Simulation summary

## tetragonal ThAsSe (space group P4/nmm)
DFT-PBEsol results
density: 9.139 g/cm^3
mean NN distance: 2.960 Å
lattice parameter along the a axis: 4.076 Å
length of lattice vector c: 8.443 Å
average nearest-neighbor distance at the 8-coordinate As site: 2.966 Å
observed: a = 4.084, c = 8.578 Å (295 K, X-ray diffraction)

## cubic Sc$_{4}$Ir$_{7}$Ge$_{6}$ (space group Im-3m)
DFT-PBE results
density: 11.82 g/cm^3
signed distance to the hull of all other phases (positive above): -106 meV atom⁻¹
atomization energy per atom: 6.15 eV per atom
total DOS at the Fermi energy: 0.42 per eV per atom